1. MgCdO2 in R-3m, +1.6% biaxial strain in the (0001) plane: HSE theoretical Eg 2.76 eV
2. BaMg2N2 in P-3m1: r²SCAN E_hull 79 meV atom⁻¹, E_coh per atom 3.75 eV per atom, density 4.52 g/cm3
3. ordered Ba0.25Sr0.75O in Cmmm, no. 65: TPSS atomic volume 18.4 A^3/atom
4. hauerite (MnS2) in Pa-3: r²SCAN atomic volume 18.5 A^3/atom; vs experimental value: volume = 18.76 Å³/atom (diffraction)